DFT results

When Mo2TaN3 (R32, rhombohedral) is calculated with DFT-PBEsol, the B_0 is 371 GPa. When Cu2MgY2 (P4/mbm, tetragonal) is calculated with DFT (r2SCAN), the B_0 is 65 GPa. When rocksalt lithium hydride is calculated with DFT-PBEsol, the B_0 is 38 GPa. Measurements on it find a bulk modulus of 32.35 GPa (from measured elastic constants). When Ni3P (I-4) is calculated with DFT (r2SCAN), the B_0 is 221 GPa. Experiment gives it a bulk modulus of 195 GPa (schreibersite, 298 K, isothermal, third-order Birch-Murnaghan fit, powder and single-crystal data, synchrotron XRD compression). We ran DFT-PBEsol on Ti3NbCo8Al4 (Pm-3m) and found that its B_0 is 201 GPa. We ran hybrid DFT (HSE06) on Al5NiLa3 (P-62m, hexagonal) and found that its B_0 is 68 GPa. We ran DFT (r2SCAN) on Ga3Ir2Fe (P4/mmm, tetragonal) (in the unit cell of FeCo2Ga3) (remark: doubtful: it relaxed to a cell whose proportions differ from the given one's by over 8%) and found that its B_0 is 335 GPa. We ran DFT (r2SCAN) on Sr2Ca3Au2 (C2/m) and found that its B_0 is 24 GPa. We ran PET-OMAD-S (machine-learned potential) on HgZnS2 (Pmn21) and found that its B_0 is 66 GPa. We ran DFT (r2SCAN) on PdNi8S8 (Fm-3m, cubic) and found that its B_0 is 103 GPa. When RuLa3Ca2 (Immm, orthorhombic) is calculated with DFT (r2SCAN), the B_0 is 21 GPa. We ran DFT (r2SCAN) on Ti6Sr2O11N2 (Cm, monoclinic) and found that its B_0 is 144 GPa. When Al6Fe5 (Immm, orthorhombic) is calculated with PET-OMat-S (machine-learned potential), the B_0 is 138 GPa. When SnCo2Pr2C (Immm, orthorhombic) is calculated with DFT (r2SCAN), the B_0 is 94 GPa. We ran DFT (r2SCAN) on strontium mononitride (C2/m, monoclinic) and found that its B_0 is 43 GPa. We ran DFT (r2SCAN) on Ni4Rh (I4/mmm, tetragonal) (remark: doubtful) and found that its B_0 is 222 GPa. When Cu2Cs2Sb2Se5 (P-1, triclinic) is calculated with r2SCAN+rVV10, the B_0 is 23 GPa. When zincblende zinc(II) sulfide is calculated with DFT (r2SCAN), the B_0 is 79 GPa. In experiments on it, the bulk modulus is 76.6 GPa (β). When Lu2O3 (Ia-3) is calculated with SCAN, the B_0 is 169 GPa. Experiment gives Lu2O3 (Ia-3) a bulk modulus of 144 GPa (powder, equation of state). When silicon hexaboride (R-3m, rhombohedral) is calculated with DFT (r2SCAN), the B_0 is 148 GPa. When Hf2Te3 (R3m, rhombohedral) is calculated with r2SCAN+rVV10, the B_0 is 34 GPa. We ran DFT (r2SCAN) on La2Pd6Al (R-3m) and found that its B_0 is 116 GPa. We ran DFT (r2SCAN) on HfCu3Se4 (P-43m, cubic) and found that its B_0 is 33 GPa. When CuFeCr2O7 (P1) is calculated with r2SCAN+U, the B_0 is 98 GPa.